| crystal | space group | case | functional | computed smallest direct gap [eV] | lab value |
|---|---|---|---|---|---|
| PbO | Imm2 | - | r2SCAN meta-GGA | 1.967 | PbO (P4/nmm): smallest direct gap = 2.84 eV (300 K, optical absorption) |
| C$_{14}$H$_{18}$Br$_{2}$At$_{2}$N$_{2}$ | P-1 | - | r2SCAN0 | 4.276 | - |
| InAl$_{2}$As$_{3}$ | Imm2 | uniaxial [001] strain of +2% | GW (G0W0@PBE) | 1.810 | - |